Calculations on Y2Cu2Sn3 (space group Cmcm) with r2SCAN yield a CIELAB lightness L* of 78, a CIELAB a* of 1, a b* coordinate in CIELAB colour space of 1 and a CIELAB chroma of 2.
With r2SCAN, we obtain for MnCr2S4 (space group C2/m) a net magnetic moment μ of 0.00 μB/atom. When MnCr2S4 (Fd-3m) is measured, the saturation moment per atom is 0.1857 μB (powder, 4.2 K, magnetisation).
With r2SCAN, we obtain for SiO2/HfO2 (amorphous, oxide dipole layer with Na/Zr = 75/25) (remark: a learned potential made the glass) a Vt shift of -1.35 V, a thickness increase of 1.90 Å and an energy difference ΔE per cation relative to the parent oxide crystal of -0.900 eV.
Calculations on p-type conduction in Lu2O2(O2) (space group C2/m) with r²SCAN + SOC yield a peak relaxation-time-normalized power factor at room temperature of 11 ×10¹⁰ W/(m K² s), a peak relaxation-time-normalized power factor at 600 K of 33 ×10¹⁰ W/(m K² s) and a peak relaxation-time-normalized power factor at 900 K of 46 ×10¹⁰ W/(m K² s).
With MACE-MPA-0 (machine-learned potential), we obtain for SrCaRuH6 (space group F-43m) a cell volume per atom of 11.6 Å3/atom.
Calculations on In3GaN4 (space group I-42m) with G0W0@r²SCAN (with r²SCAN's spin-orbit coupling added) yield a calculated Eg^dir (G0W0+SOC) of 0.70 eV and a calculated minimum direct gap minus fundamental gap from G0W0 with spin-orbit coupling of 0.00 eV.
With r2SCAN, we obtain for Ta15Ru (space group Pm-3m) a Vzz(Ru) of 0.00 ×10²¹ V/m².
With r2SCAN, we obtain for Sc2Au4Al3 (space group Cmce) an interband part of Im ε(ω) at a photon energy of 0.5 eV of 96, an interband part of Im ε(ω) at a photon energy of 0.75 eV of 75, an interband part of Im ε(ω) at a photon energy of 1 eV of 53, an interband part of Im ε(ω) at a photon energy of 1.25 eV of 33, an interband part of Im ε(ω) at a photon energy of 1.5 eV of 21 and an interband part of Im ε(ω) at a photon energy of 2 eV of 14.
With AM05, we obtain for ScTiGe (space group P4/nmm) a R(589 nm) of 55.07 %, a refractive index at 589 nm of 3.447, an optical extinction coefficient at a wavelength of 589 nm of 3.304, a refractive index at 193 nm of 1.762 and an optical extinction coefficient at a wavelength of 193 nm of 2.566.
Calculations on K3GaSb2 (space group Ibam) with r²SCAN+rVV10 shifted to the HSE06 gap yield a refractive index n (λ → ∞) of 2.81, an ε_inf of 7.88, a refractive index at 589 nm of 3.24, a Δn (long-wavelength limit) of 0.228, a Δn at 589 nm of 0.703 and a direct absorption edge (α = 1 μm⁻¹) of 1.44 eV.
Calculations on Au on the Ru site in LaRuSi2 (space group P21/m) (1 of 8 replaced) with HSE12s yield a N(E) within ~0.4 eV of EF of 0.292 states/eV per atom.
Calculations on the antimony telluride (0001) (R-3m)/cesium peroxide (010) (Immm) interface with r²SCAN+rVV10 yield a work of separation of 0.40 J m-2, a shortest interatomic distance across the interface of 3.55 Å and an interface dipole potential step ΔV of 1.80 eV.